Calculated properties

[DFT-PBEsol] Ba2Ag4SnGe3 (P-4m2): density of states within about 0.4 eV of the Fermi level = 0.488 states/eV per atom
[DFT-r2SCAN] orthorhombic Zn3LaCaNaO6 (P212121): density = 5.48 g/cm³, energy above competing phases = 38 meV/atom, cohesive energy = 4.66 eV/atom
[r²SCAN+rVV10] tetragonal Sr5Sb2OS (P4/mmm): mean Bader basin volume (Sr) = 20.3 Å³, mean Bader basin volume (Sb) = 54.7 Å³, mean Bader basin volume (O) = 16.5 Å³, mean Bader basin volume (S) = 45.5 Å³
[DFT-r2SCAN] trigonal ZnSr2H6 (P-3m1): energy above hull = 60 meV/atom, cohesive energy = 2.56 eV/atom, density = 3.99 g/cm³
[DFT-r2SCAN] tetragonal NiCrCaAs2 (I-4m2) (remark: metallic, and in good metals electrons carry most of the heat): bulk over shear modulus = 2.90, longitudinal sound speed = 4.31 km/s, transverse sound speed = 2.10 km/s, mean sound speed = 2.35 km/s, Debye temperature = 266 K, minimum lattice thermal conductivity = 0.68 W/(m K)
[r²SCAN+rVV10] vertical CF/SnS heterostructure of monolayers: binding energy = 13.0 meV/Å², spacing = 3.15 Å
[HSE06+D3] rock-salt HoN: volume = 14 Å³/atom; vs experimental value: volume 14.47 Å³/atom (diffraction)
[HISS] In2AlN3 (P-3m1), (11-20) surface, 6.3 Å film: calculated smallest direct gap = 0.293 eV
[r²SCAN+rVV10] tetragonal SnUTe (P4/nmm): volume = 28 Å³/atom; vs experimental value: volume 27.61 Å³/atom (diffraction)
[r²SCAN+rVV10] monoclinic Ca5SrTe6 (C2/m), at 300 kelvin: cubic forces at classical thermal displacements percent of harmonic = 20, four phonon percent of heat carrying phonons scattering = 9
[r²SCAN+SOC] tetragonal SnMgAg2Te4 (I-4) (remark: The undoped crystal's own electrons and holes change the coefficient by 10 μV/K or more up to 10¹⁸ per cm³ at 600 K and up to 10¹⁹ at 900 K, and the second set's often at heavier doping and lower temperature too. Those values, of which some even have their sign reversed, hang on the gap, and on giving electrons and holes the same relaxation time. r2SCAN usually makes a gap too narrow. HSE06 gives these bands a gap of 0.89 eV): undoped carriers of each sign (300 K) = 2.2e+14 per cm³, undoped carriers of each sign (600 K) = 1.6e+17 per cm³, undoped carriers of each sign (900 K) = 2.3e+18 per cm³
[DFT-r2SCAN] tetragonal NiHf2 (I4/mcm): states at the Fermi level = 0.65 per eV per atom
[r²SCAN+rVV10 with HSE06 band edges] tetragonal ordered In0.75Al0.25Sb (I-42m), antimony-on-indium antisite defect (Sb(In)), Wyckoff position 4d (0, 0.5, 0.25), growth conditions most favorable for the defect (remark: further charges may be stable): formation energy with Fermi level at valence band top (charge +2) = 0.57 eV, formation energy with Fermi level at valence band top (charge +1) = 0.84 eV, formation energy with Fermi level at valence band top (charge 0) = 1.50 eV
[DFT-r2SCAN] orthorhombic Ta7B4C4 (Immm): interband ε2 (3 eV) = 17, interband ε2 (5 eV) = 11
[r²SCAN+U] monoclinic U2K5Cl12 (C2/m): mean Bader charge (K) = 0.87 e, mean Bader charge (U) = 2.34 e, mean Bader charge (Cl) = -0.75 e
[vdW-DF-cx] orthorhombic Al2AuY (Cmcm): density of states within about 0.2 eV of the Fermi level = 0.338 states/eV per atom
[r²SCAN+rVV10 shifted to the HSE06 gap] darapskite (Na3(NO3)(SO4)·H2O): refractive index at long wavelengths = 1.50, electronic permittivity = 2.25, refractive index at 589 nm = 1.51, birefringence at long wavelengths = 0.121, birefringence at 589 nm = 0.129, Abbe number = 56; vs experimental value: refractive index 1.481 (darapskite, at 589 nm, single listed index)
[r²SCAN+rVV10] K4La3ScS8 (R-3m): electrons per atom (filled shells, S 3p) = 4.9, band centre from the valence band top (filled shells, S 3p) = -1.15 eV
[DFT-r2SCAN] B32 InNa: wavelength (dip in reflectance) = 460 nm, reflectance (dip in reflectance) = 67 %
[mTASK] trigonal Pt2HfSe4Te2 (P-3m1), cell parameters taken from TiPt2Se4Te2 (remark: doubtful): density of states within about 0.2 eV of the Fermi level = 0.195 states/eV per atom
[DFT-r2SCAN] Zr6Ge2B (P-62m) (remark: metallic, and in good metals electrons carry most of the heat): bulk over shear modulus = 1.58, longitudinal sound speed = 5.95 km/s, transverse sound speed = 3.49 km/s, mean sound speed = 3.87 km/s, Debye temperature = 431 K, minimum lattice thermal conductivity = 1.0 W/(m K)
[DFT-r2SCAN] cubic Mg2Ca6O (Fm-3m): plasma energy = 3.0 eV, root mean square Fermi speed = 0.32 ×10⁶ m/s, states of both spins at Fermi level = 1.00 per eV per atom, electron phonon coupling lambda = 0.31, transport electron phonon coupling = 0.34, phonon energy below which half of the transport coupling lies = 18 meV
[HSEsol] Bi2RuAlO6 (R-3), +0.5% biaxial strain in the (0001) plane: calculated band gap = 0.0 eV
[r²SCAN+rVV10] monoclinic C12H10MnN4O10 (C2/c): highest phonon frequency = 3195 cm-1, highest longitudinal phonon frequency at gamma = 3195 cm-1, mean phonon frequency = 945 cm-1, Debye temperature of the mean phonon frequency = 1812 K, widest phonon gap = 399 cm-1, zero point energy = 175.7 meV/atom